Simulation summary

r²SCAN predicts that YPdPtIn (P-6m2, #187) has a reflectance (450 nm) of 40 %, a reflectance (550 nm) of 43 %, a reflectance (633 nm) of 55 % and a reflectance (650 nm) of 57 %.
rev-vdW-DF2 predicts that ordered GaSe0.75S0.25 (P63mc, #186) (uniaxial strain ε = -2.4% along [1-100]) has an electron effective mass of 0.13 electron masses.
r²SCAN predicts that Cs3Y2BiSe6 (C2/m, #12) has a r2SCAN gap without the coupling of 2.59 eV.
r²SCAN gives wolframite-type ScNbO4 (P2/c) an electron effective mass of 1.72 electron masses.
r2SCAN+U gives CsV2O5 (P21/c, #14) a field gradient Vzz (Cs) of -5.32 ×10²¹ V/m², a field gradient's asymmetry (Cs) of 0.61, a quadrupole coupling size (Cs) of 0.441 MHz and a highest NQR line (Cs) of 0.091 MHz.
PBEsol gives Mg2Zn4Se5Te (Cm, #8) a hole mass (harmonic mean over directions) of 0.316 m_e.
PET-MAD-S 1.6 (machine-learned potential) gives SrPdTe (P-6m2) an elastic constant C44 of 24.27 GPa, a Poisson's ratio (Hill average) of 0.288, a longitudinal speed of sound in a polycrystal of 3.914 km/s, a transverse speed of sound in a polycrystal of 2.136 km/s and an elastic Debye temperature of 236.9 K.
r2SCAN+U predicts that CaSnVF6 (P-31c) has a mean spins with what they induce (V) of 3 μB.
PBEsol predicts that NaAlH4 (Cmcm, #63) has a volume of 12.8 Å³ per atom. Measurements on NaAlH4 (I41/a) find a volume of 11.92 Å³/atom (diffraction).
PBEsol gives V substituting for Mn (next to 4 Fe, 4 Mn and 4 Ni) in Mn3Fe3PtNi (P4mm) (1 in 12) (remark: doubtful) a substitution energy of -0.37 eV.
r2SCAN with HSE06 band edges predicts that the point defect In_Sn in Al2Sn(BO3)2F2 (I41/amd, #141) (under the most favorable growth conditions for the defect) has a formation energy with Fermi level at valence band top (charge +1) of 0.80 eV, a formation energy with Fermi level at valence band top (charge 0) of 1.47 eV and a formation energy with Fermi level at valence band top (charge -1) of 3.88 eV.
r²SCAN predicts that Er2Al (Pnma, #62) (remark: metallic, and in good metals electrons carry most of the heat) has a bulk over shear modulus of 1.76, a longitudinal sound speed of 3.67 km/s, a transverse sound speed of 2.08 km/s, a mean sound speed of 2.32 km/s, a Debye temperature of 235 K and a minimum lattice thermal conductivity of 0.51 W/(m K).
r2SCAN+rVV10 predicts that K3Bi3NpSe8 (R-3m, #166) has an electron effective mass of 9.30 electron masses.
r2SCAN+rVV10 predicts that a-Al0.77La0.23O1.5 (remark: a learned potential made the glass) has a Cahill-Pohl minimum thermal conductivity at 300 K of 1.1 W/(m K), a Cahill-Pohl minimum thermal conductivity at high temperature of 1.3 W/(m K), a longitudinal speed of sound of 6.13 km/s and a transverse speed of sound of 3.34 km/s.
r2SCAN+rVV10 predicts that ordered BaSb0.5As0.5 (Cm, #8) has a states at Fermi level with spin-orbit coupling of 0.03 per eV per atom.
r2SCAN, on the structure from HSE06 predicts that zinc-blende LaN has an electronic permittivity in r2SCAN of 7.39.
r²SCAN gives Sc4Ag3Ga (P4/mmm, #123) a reflectance (450 nm) of 41 %, a reflectance (550 nm) of 41 %, a reflectance (633 nm) of 50 % and a reflectance (650 nm) of 52 %.
r²SCAN gives Y2Co3Al (P63/mmc) a field gradient Vzz (Y) of -0.34 ×10²¹ V/m², a field gradient's asymmetry (Y) of 0.00, a field gradient Vzz (Co) of 1.55 ×10²¹ V/m², a field gradient's asymmetry (Co) of 0.01, a quadrupole coupling size (Co) of 15.8 MHz and a highest NQR line (Co) of 3.38 MHz.
r²SCAN predicts that Hf2ZrNi2 (P4/mbm, #127) has a states at the Fermi level of 0.88 per eV per atom.
r²SCAN predicts that Hf3NiAl3Si2 (P-62m, #189) has a resistivity times mean free path along worst axis of 35.8 ×10⁻¹⁶ Ω m².
r2SCAN+rVV10 gives a Pb(111) contact to ML PdSe2 a unrelaxed work of separation of 0.474 J/m², a spacing of 2.93 Å, a work function of the contact of 3.90 eV and a change of vacuum level on adding the sheet of 0.594 eV.
r²SCAN predicts that Cr3Se3S (Cm, #8) (at 300 kelvin) (remark: metallic, and in good metals electrons carry most of the heat; the lattice part leaves out scattering by electrons, so may be too high) has a lattice thermal conductivity (a) of 3.9 W/(m K), a lattice thermal conductivity (b) of 6.7 W/(m K) and a lattice thermal conductivity (c) of 4.1 W/(m K).
r²SCAN gives LiAg2VS4 (I-42m, #121) a field gradient Vzz (V) of 1.46 ×10²¹ V/m², a field gradient's asymmetry (V) of 0.00, a quadrupole coupling size (V) of 1.83 MHz, a highest NQR line (V) of 0.392 MHz, a field gradient Vzz (S) of -3.03 ×10²¹ V/m² and a field gradient's asymmetry (S) of 0.04.
r2SCAN+U gives HfMoO4 (C2/m, #12) (at 300 kelvin) a frequency below which heat is carried (50%) of 83 cm-1 and a frequency below which heat is carried (90%) of 242 cm-1.
r2SCAN+D4 gives beta-NaFeO2-type LiGaSe2 a formation energy of -1.05 eV per atom.
HSE06 predicts that La2Ti3O9 (P-1) has a calculated band gap of 4.24 eV.
r²SCAN gives La3AuAl3 (C2/m) a mean Bader basin volume (La) of 26.2 Å³, a mean Bader basin volume (Au) of 33.0 Å³ and a mean Bader basin volume (Al) of 25.5 Å³.
r²SCAN gives eta-Mo3Mn3C(111) (remark: on the Mo side of (111), next to Mo) a barrier to splitting adsorbed H2 in r2SCAN of 0.09 eV and a transition-state energy for splitting H2 in r2SCAN of -0.31 eV.
r2SCAN+U predicts that gadolinium orthoferrite (GdFeO3) (at 300 kelvin) has a lattice thermal conductivity (a) of 5.3 W/(m K), a lattice thermal conductivity (b) of 5.8 W/(m K) and a lattice thermal conductivity (c) of 6.1 W/(m K).
r2SCAN+rVV10 with HSE06 band edges predicts that the point defect V_Mo in MoSeS (P-6m2, #187) (1d site at (1/3, 2/3, 0.5)) has a zero phonon line (electron capture at charge +1) of 0.70 eV, a relaxation energy (electron capture at charge +1) of 0.08 eV, an emission peak if radiative (electron capture at charge +1) of 0.62 eV and an emission width at 300 K (electron capture at charge +1) of 0.15 eV.
r²SCAN gives U4Ru7As6 (Im-3m, #229) a largest spin moment within a sphere of 1.93 μB and a best other order less best altermagnet of -40 meV per magnetic atom.
r²SCAN predicts that La3Pd4Zn7 (C2/m, #12) has an electrons per atom (filled shells, La 5d) of 2.6, a band centre from the Fermi level (filled shells, La 5d) of -2.41 eV, an electrons per atom (filled shells, La 4f) of 0.2, a band centre from the Fermi level (filled shells, La 4f) of -1.88 eV, an electrons per atom (filled shells, Pd 4d) of 9.4 and a band centre from the Fermi level (filled shells, Pd 4d) of -3.27 eV.